Crystal & Symmetry & System & Functional & Result & expt. \\
\hline
AsCr$_2$ & P4/nmm & - & r²SCAN & E$_{hull}$ 74 meV per atom; E$_{coh}$ per atom 3.48 eV per atom; D(E$_F$) 0.49 per eV per atom; bare electronic specific heat coefficient γ 3.51 mJ/(mol K²); mass density 6.36 g/cm^3 & density = 7.04 g/cm³ (tetragonal, 298 K) \\
Al$_7$La$_3$Ni$_4$ & C2/m & - & r²SCAN & E$_{hull}$ 117 meV per atom; E$_{coh}$ per atom 4.48 eV per atom; D(E$_F$) 0.49 per eV per atom; bare electronic specific heat coefficient γ 16.1 mJ/(mol K²); mass density 5.46 g/cm^3 & - \\
C$_2$Ga$_2$Nb$_3$Zr & P3m1 & - & r²SCAN & E$_{hull}$ 26 meV per atom; E$_{coh}$ per atom 6.40 eV per atom; D(E$_F$) 0.38 per eV per atom; bare electronic specific heat coefficient γ 7.12 mJ/(mol K²); mass density 7.38 g/cm^3 & - \\
NaCl-type SeTb & - & - & r²SCAN & E$_{hull}$ 0.0 meV per atom; D(E$_F$) 0.47 per eV per atom; bare electronic specific heat coefficient γ 2.22 mJ/(mol K²); mass density 8.25 g/cm^3 & - \\
NiO2 & Fd-3m & - & r2SCAN+U, quasi-harmonic to first order, at constant pressure, with the electrons' part, if any & C$_p$(300 K) from r2SCAN+U 48.9 J/(mol K) & - \\
MoP & Pnma & - & PET-OMAD-S (machine-learned potential) & lowest optical-branch frequency at the BZ center (negative for an imaginary mode) 175.8 cm⁻¹; average linear CTE at 300 K 6.193 ×10⁻⁶ K⁻¹; Grüneisen parameter at 300 K 1.446; constant-pressure heat capacity at 300 K 43.52 J/(mol K); entropy at 298.15 K 44.86 J/(mol K) & - \\
melilite-type Be$_2$Ho$_2$O$_7$Si & - & - & r²SCAN & phonon entropy S$_{ph}$(50 K) 11 J/(mol K); phonon entropy S$_{ph}$(100 K) 41 J/(mol K); phonon entropy S$_{ph}$(200 K) 112 J/(mol K); phonon entropy S$_{ph}$(298 K) 179 J/(mol K); phonon entropy S$_{ph}$(600 K) 341 J/(mol K); phonon entropy S$_{ph}$(1000 K) 481 J/(mol K) & - \\
petalite (AlLiO$_{10}$Si$_4$) & - & - & r²SCAN & phonon entropy S$_{ph}$(50 K) 19 J/(mol K); phonon entropy S$_{ph}$(100 K) 59 J/(mol K); phonon entropy S$_{ph}$(200 K) 149 J/(mol K); phonon entropy S$_{ph}$(298 K) 234 J/(mol K); phonon entropy S$_{ph}$(600 K) 440 J/(mol K); phonon entropy S$_{ph}$(1000 K) 622 J/(mol K) & AlLiO10Si4 (petalite): standard entropy = 233.2 J/(mol K) (298.15 K) \\
AgO$_6$PtSr$_3$ & R$\bar{3}$c & - & r²SCAN & C$_V$,m at 50 K 55 J/(mol K); C$_V$,m at 100 K 123 J/(mol K); C$_V$,m at 200 K 199 J/(mol K); C$_V$,m at 298 K 232 J/(mol K); C$_V$,m at 600 K 262 J/(mol K); C$_V$,m at 1000 K 270 J/(mol K) & - \\
Bi$_2$OSe$_2$ & P4/nmm & - & r2SCAN+D4, harmonic, at constant volume & constant-volume heat capacity at 298 K (r2SCAN, harmonic approximation) 117.5 J/(mol K) & - \\
C$_3$NiZr$_4$ & P6$_3$/mmc & - & r²SCAN & E$_{hull}$ 94 meV per atom; E$_{coh}$ per atom 7.07 eV per atom; D(E$_F$) 0.22 per eV per atom; bare electronic specific heat coefficient γ 4.16 mJ/(mol K²); mass density 6.72 g/cm^3 & - \\
CrNa$_2$PuSe$_4$ & P2/m & - & r²SCAN & E$_{hull}$ 66 meV per atom; E$_{coh}$ per atom 3.76 eV per atom; D(E$_F$) 0.12 per eV per atom; bare electronic specific heat coefficient γ 2.16 mJ/(mol K²); mass density 5.70 g/cm^3; heat of formation with spin-orbit effects included -1.379 eV per atom & - \\
inverse spinel In$_2$MgO$_4$ & Imma & - & r²SCAN & phonon entropy S$_{ph}$(50 K) 7.7 J/(mol K); phonon entropy S$_{ph}$(100 K) 30.8 J/(mol K); phonon entropy S$_{ph}$(200 K) 86.1 J/(mol K); phonon entropy S$_{ph}$(298 K) 135.1 J/(mol K); phonon entropy S$_{ph}$(600 K) 240.8 J/(mol K); phonon entropy S$_{ph}$(1000 K) 326.2 J/(mol K) & - \\
W2VS3Se3 & Cm & +3% biaxial strain in the (100) plane & PBEsol+DMFT & γ 12.168 mJ/(mol K²) & - \\
α-OPb & - & - & r2SCAN+rVV10 & bulk modulus K$_0$ in the static approximation 23 GPa; incompressibility at 0 K 22 GPa; incompressibility at 300 K 20 GPa; heat capacity C$_p$ at 300 K 44.4 J/(mol K); gravimetric heat capacity (T = 300 K) 0.199 J/g·K & bulk modulus = 23.1 GPa (powder, high-pressure X-ray diffraction), heat capacity = 45.8 J/(mol K) (litharge, 298 K) \\
Co$_3$Cr & P6$_3$/mmc & - & PBEsol+DMFT & γ 18.320 mJ/(mol K²) & - \\
Al$_2$CoPt & P4/mmm & - & r²SCAN & E$_{hull}$ 36 meV per atom; E$_{coh}$ per atom 5.19 eV per atom; D(E$_F$) 0.27 per eV per atom; bare electronic specific heat coefficient γ 2.52 mJ/(mol K²); mass density 9.88 g/cm^3; heat of formation with spin-orbit effects included -0.772 eV per atom & - \\
Al$_2$Cu$_2$Sc & I4/mmm & - & r²SCAN & E$_{hull}$ 96 meV per atom; E$_{coh}$ per atom 4.14 eV per atom; D(E$_F$) 0.45 per eV per atom; bare electronic specific heat coefficient γ 5.35 mJ/(mol K²); mass density 4.72 g/cm^3 & - \\
Cu$_6$ScTi$_2$ & R$\bar{3}$m & - & r²SCAN & E$_{hull}$ 76 meV per atom; E$_{coh}$ per atom 4.19 eV per atom; D(E$_F$) 0.67 per eV per atom; bare electronic specific heat coefficient γ 14.13 mJ/(mol K²); mass density 7.04 g/cm^3 & - \\
Co$_9$Mg$_2$Y & R$\bar{3}$m & - & r²SCAN & E$_{hull}$ 23 meV per atom; E$_{coh}$ per atom 4.21 eV per atom; D(E$_F$) 0.66 per eV per atom; bare electronic specific heat coefficient γ 18.7 mJ/(mol K²); mass density 6.84 g/cm^3 & - \\
Ga$_2$MoSi & C2/c & - & PET-MAD, harmonic, at constant volume, on a structure that the potential relaxed and DFT didn't & lattice specific heat C$_v$ at 298 K (harmonic phonons, ML potential) 90.8 J/(mol K) & - \\
AmRbS$_2$ & P6$_3$/mmc & - & r2SCAN+rVV10 & E$_{hull}$ 0.0 meV per atom; E$_{coh}$ per atom 4.28 eV per atom; D(E$_F$) 0.59 per eV per atom; bare electronic specific heat coefficient γ 5.56 mJ/(mol K²); mass density 5.77 g/cm^3; heat of formation with spin-orbit effects included -1.918 eV per atom & - \\
Ba$_3$O$_6$PtZn & R$\bar{3}$c & - & r²SCAN & phonon entropy S$_{ph}$(50 K) 30 J/(mol K); phonon entropy S$_{ph}$(100 K) 95 J/(mol K); phonon entropy S$_{ph}$(200 K) 209 J/(mol K); phonon entropy S$_{ph}$(298 K) 296 J/(mol K); phonon entropy S$_{ph}$(600 K) 471 J/(mol K); phonon entropy S$_{ph}$(1000 K) 607 J/(mol K) & - \\
Ca2Cr2O7 & C2/m & - & r2SCAN+U & phonon entropy S$_{ph}$(50 K) 21 J/(mol K); phonon entropy S$_{ph}$(100 K) 67 J/(mol K); phonon entropy S$_{ph}$(200 K) 162 J/(mol K); phonon entropy S$_{ph}$(298 K) 239 J/(mol K); phonon entropy S$_{ph}$(600 K) 402 J/(mol K); phonon entropy S$_{ph}$(1000 K) 535 J/(mol K) & - \\